According to GGA-PBEsol, TiSi4C5 (space group Imm2) (remark: doubtful) has an average electronic part of the relative permittivity of 9.604, an average κL at room temperature of 116.7 W/m-K, a Tr(κL)/3 at room temperature with zero isotopic mass variance of 128.9 W/m-K and a directionally averaged long-wavelength refractive index of 3.099.
According to r2SCAN meta-GGA, Ga1 In1 S3 (space group No. 169) (for T = 300 K) has a lattice thermal conductivity κL of 3.5 W/m-K, a lattice contribution to thermal conductivity in the isotopically pure limit of 3.6 W/m-K, a lattice thermal conductivity κL for 100 nm grains of 1.6 W/m-K, a lattice thermal diffusivity αL of 2.3 mm²/s, a constant-volume heat capacity of 1.56 MJ/(m³ K) and an anharmonic phonon linewidth as a percentage of phonon frequency (weighted by heat capacity) of 1.7.
At the GGA-PBEsol level, Ag2Au3Zn3 (space group P4mm) shows an average volume per atom of 15.7 Å³ per atom.
At the r2SCAN meta-GGA level, Al1 Si1 Te1 (space group No. 166) shows a formation enthalpy of -0.31 eV/atom.
At the rev-vdW-DF2 level, the (001) tetragonal cesium superoxide surface (space group No. 139) (slab thickness = 14.3 Å) (remark: doubtful: it includes the strain energy of another functional's geometry) shows a surface energy σ of 0.19 J m⁻².
At the r2SCAN meta-GGA level, hexagonal Mn3Ge (remark: In frozen waves, with the same functional and other k-points, the mode nearest to the one at 105 cm⁻¹ lies at 118, so that frequency is doubtful; In frozen waves, with the same functional and other k-points, the mode nearest to the one at 132 cm⁻¹ lies at 144, so that frequency is doubtful) shows a pressure coefficient dω/dp of the highest optical phonon of 5.0 cm-1/GPa, a mode Grüneisen parameter γ of the highest optical phonon of 1.35 and a bulk modulus (K) of 71 GPa. Experimentally, it has a bulk modulus of 65.9 GPa (hexagonal kagome, antiferromagnetic, single crystal, 300 K, resonant ultrasound spectroscopy).
At the r²SCAN, from the optical spectrum level, Ti5In2Sn (space group I4/mmm) shows a plasma frequency of the conduction electrons of 2.00 eV.
At the HSE06 hybrid DFT level, Cu3 Ga1 In2 O6 (space group No. 12) (remark: doubtful) shows a hole effective mass (harmonic mean over directions) of 4.450 mₑ.
At the r2SCAN meta-GGA level, As2 Mn1 Ni1 Zr4 (space group No. 6) shows an average Zr Bader charge of 1.38 e, an average Mn Bader charge of -0.95 e, an average Ni Bader charge of -1.38 e and an average As Bader charge of -1.60 e.
At the r²SCAN+U level, Ba1 Ca1 Co1 O4 (space group No. 11) shows a G-modulus of 19.4 GPa, a Young modulus of 52.6 GPa, a Poisson's ratio σ of 0.36, a theoretical density of 4.48 g cm⁻³, a bulk modulus of 55.5 GPa and a universal elastic anisotropy (AU) of 9.8.
At the r²SCAN and HSE06 level, CaCu3Sn4O12 (space group Im-3) shows a strongest infrared line wavenumber of 498 cm-1, an IR intensity of the most intense mode of 3538 km/mol, a total infrared intensity of 13485 km/mol and a highest polar LO phonon frequency of 728 cm-1.
According to r²SCAN+rVV10, Pa1 Se4 Sn2 (space group No. 55) has an average volume per atom of 30.8 Å³ per atom.
At the r2SCAN meta-GGA level, La2 O7 Rh2 (space group No. 227) shows an O 2p orbital occupancy per atom of 4.8 and an occupied O 2p band center relative to the Fermi level of -3.42 eV.
At the GGA-PBEsol level, Ba1 O6 Pb2 Ti1 (space group No. 99) shows an average volume per atom of 14.5 Å³ per atom.
At the r2SCAN meta-GGA level, Au1 C1 Rh1 Y2 (space group No. 123) shows an imaginary dielectric function ε2 (interband only) at 0.5 eV of 49, an imaginary dielectric function ε2 (interband only) at 0.75 eV of 19, an imaginary dielectric function ε2 (interband only) at 1 eV of 16, an imaginary dielectric function ε2 (interband only) at 1.25 eV of 16, an imaginary dielectric function ε2 (interband only) at 1.5 eV of 16 and an imaginary dielectric function ε2 (interband only) at 2 eV of 14.
According to B3PW91, SiO2 (space group P-3m1) has a calculated bandgap energy of 8.72 eV. In the lab, SiO2 (amorphous, fused silica) shows a band gap of 9.0 eV (298 K).
According to r²SCAN+rVV10, Hf2 Nb1 Se6 (space group No. 12) has a net magnetization of 0.00 μ_B/atom.
At the r2SCAN meta-GGA level, Rb3AsF6 (space group R3) shows an As–F nearest-neighbor distance of 1.88 Å and a Rb–F nearest-neighbor distance of 2.68 Å.
According to r²SCAN+U, Mn1 O6 Sr2 Ta1 (space group No. 14) has an elastic stiffness constant C46 of 9.1 GPa.
According to r²SCAN+rVV10, Cl5 In1 Tl4 (space group No. 79) has a Vzz at the Tl nucleus of 2.75 ×10²¹ V/m², a Tl-site field-gradient asymmetry parameter of 0.87, a Vzz at the In nucleus of -14.1 ×10²¹ V/m², an In-site field-gradient asymmetry parameter of 0.00, an abs(CQ) for In of 264 MHz and a highest-frequency In NQR line of 43.9 MHz.
According to GGA-PBEsol, Hf1 Rh5 Y4 (space group No. 123) (+1.5% axial strain in the [001] direction) has a N(E) within ~0.2 eV of EF of 0.481 states/eV per atom.
At the r2SCAN meta-GGA level, Al3 Au1 Ba2 Zn4 (space group No. 115) shows an imaginary dielectric function ε2 (interband only) at 0.5 eV of 65, an imaginary dielectric function ε2 (interband only) at 0.75 eV of 45, an imaginary dielectric function ε2 (interband only) at 1 eV of 33, an imaginary dielectric function ε2 (interband only) at 1.25 eV of 22, an imaginary dielectric function ε2 (interband only) at 1.5 eV of 21 and an imaginary dielectric function ε2 (interband only) at 2 eV of 18.
According to r2SCAN meta-GGA, Pt4 Ti3 (space group No. 139) (-1.6% axial strain in the [100] direction) has a lowest optical phonon frequency at Γ (imaginary shown as negative) of 63.21 cm-1.
According to r²SCAN+U, iron antimonate (space group No. 65) has an average Fe Bader charge of 2.01 e, an average Sb Bader charge of 3.08 e and an average O Bader charge of -1.27 e.
According to HSE06 hybrid DFT, the point defect N_S in emplectite (BiCuS2) (4c position, (x, y, z) = (0.38, 0.25, 0.68)) has a (0/-1) thermodynamic transition level above the valence band edge of 0.23 eV and a (0/-1) thermodynamic transition level below the conduction band edge of 1.07 eV.
At the r²SCAN+U+rVV10 level, Ag1 Cl5 Mn1 Tl1 (space group No. 2) shows a ⟨V_Bader⟩(Tl) of 31.2 Å^3, a ⟨V_Bader⟩(Ag) of 17.2 Å^3, a ⟨V_Bader⟩(Mn) of 10.7 Å^3 and a ⟨V_Bader⟩(Cl) of 27.4 Å^3.
At the r²SCAN+rVV10 with HSE06 band edges level, monolayer MoSeS stacked on monolayer SnS (remark: this method failed a lab check: barrier for holes) shows a valence-band edge of the bottom layer above that of the top layer of 1.01 eV.
At the r2SCAN meta-GGA level, double perovskite barium gadolinium niobate (space group No. 87) shows a net magnetization of 0.70 μ_B/atom.
At the r2SCAN meta-GGA level, F8 K1 P2 Rb1 (space group No. 5) shows a low-frequency dielectric constant of 6.3.
At the HISS level, the point defect Zn_Co (5-fold site) in Co2 Ge2 Y1 (space group No. 67) (substitution level 1/12) shows a N(E) within ~0.4 eV of EF of 0.363 states/eV per atom.
According to r2SCAN meta-GGA, Al1 Fe1 Rh2 (space group No. 123) has a λ at the reflectance dip of 600 nm and a R_min at the reflectivity dip of 49 %.
At the HSE06 hybrid DFT level, the point defect Cl_O in ordered Mg0.125Zn0.875O (space group No. 156) (Wyckoff position 1b at (1/3, 2/3, 0.88)) shows a (+1/0) thermodynamic transition level above the valence band edge of 2.77 eV and a (+1/0) thermodynamic transition level below the conduction band edge of 0.04 eV.